Crystal, Symmetry, Theory, Result, experimental value
marcasite-type chromium diantimonide, -, r²SCAN, mean phonon frequency 147 cm^-1; Debye characteristic temperature from the first moment of the phonon spectrum 281 K; largest phonon band gap 13 cm^-1; zero-point vibrational energy (ZPVE) 27.3 meV per atom; specific heat at constant volume at 298 K 0.241 J/(g K), "Debye temperature 281 K (orthorhombic marcasite, single crystal, calorimetric, heat capacity)"
Ba3MgGe2, Ibam, r²SCAN, mean phonon frequency 105 cm^-1; Debye characteristic temperature from the first moment of the phonon spectrum 201 K; largest phonon band gap 19 cm^-1; zero-point vibrational energy (ZPVE) 19.5 meV per atom; specific heat at constant volume at 298 K 0.251 J/(g K), -
Bi₂CaO₆, P4₂/mnm, r²SCAN, average phonon frequency of the Ca atoms 246 cm^-1; average phonon frequency of the Bi atoms 148 cm^-1; average phonon frequency of the O atoms 386 cm^-1, -
AlInO₃, Pnma, r²SCAN, average phonon frequency of the In atoms 168 cm^-1; average phonon frequency of the Al atoms 414 cm^-1; average phonon frequency of the O atoms 476 cm^-1, -
rhombohedral tricalcium silicate, -, r²SCAN, average phonon frequency of the Ca atoms 228 cm^-1; average phonon frequency of the Si atoms 587 cm^-1; average phonon frequency of the O atoms 435 cm^-1, -
Nb₃CaO₆, Immm, r²SCAN, mean phonon frequency 350 cm^-1; Debye characteristic temperature from the first moment of the phonon spectrum 672 K; largest phonon band gap 0 cm^-1; zero-point vibrational energy (ZPVE) 65.1 meV per atom; specific heat at constant volume at 298 K 0.467 J/(g K), -
Hf₂NiS₄, Cm, r²SCAN, average phonon frequency of the Ni atoms 167 cm^-1; average phonon frequency of the Hf atoms 115 cm^-1; average phonon frequency of the S atoms 283 cm^-1, -
Os₂YSi₂, I4/mmm, r²SCAN, average phonon frequency of the Y atoms 130 cm^-1; average phonon frequency of the Os atoms 144 cm^-1; average phonon frequency of the Si atoms 367 cm^-1, -
VCdO₃Cl, Pnma, r²SCAN, average phonon frequency of the Cd atoms 113 cm^-1; average phonon frequency of the V atoms 387 cm^-1; average phonon frequency of the O atoms 432 cm^-1; average phonon frequency of the Cl atoms 162 cm^-1, -
RuY₆O₁₂, R3̄, r²SCAN, average phonon frequency of the Y atoms 184 cm^-1; average phonon frequency of the Ru atoms 256 cm^-1; average phonon frequency of the O atoms 401 cm^-1, -
CoSO4, Cmcm, r2SCAN+U, average phonon frequency of the Co atoms 193 cm^-1; average phonon frequency of the S atoms 688 cm^-1; average phonon frequency of the O atoms 525 cm^-1, -
zirconium phosphite (Zr(HPO₃)₂), P3̄, r2SCAN+rVV10, average phonon frequency of the Zr atoms 228 cm^-1; average phonon frequency of the H atoms 1469 cm^-1; average phonon frequency of the P atoms 601 cm^-1; average phonon frequency of the O atoms 477 cm^-1, -
AlB2-type NbB2, P6/mmm, r²SCAN, average phonon frequency of the Nb atoms 197 cm^-1; average phonon frequency of the B atoms 610 cm^-1, -
dicopper tin trisulfide (Cu₂SnS₃), Cmc2₁, r²SCAN, average phonon frequency of the Cu atoms 113 cm^-1; average phonon frequency of the Sn atoms 133 cm^-1; average phonon frequency of the S atoms 256 cm^-1, -
perovskite BaZrS3, Pnma, r2SCAN+rVV10, average phonon frequency of the Ba atoms 77 cm^-1; average phonon frequency of the Zr atoms 158 cm^-1; average phonon frequency of the S atoms 214 cm^-1, -
InCu₆O₈, Fm3̄m, r²SCAN, mean phonon frequency 344 cm^-1; Debye characteristic temperature from the first moment of the phonon spectrum 660 K; largest phonon band gap 0 cm^-1; zero-point vibrational energy (ZPVE) 64.0 meV per atom; specific heat at constant volume at 298 K 0.467 J/(g K), -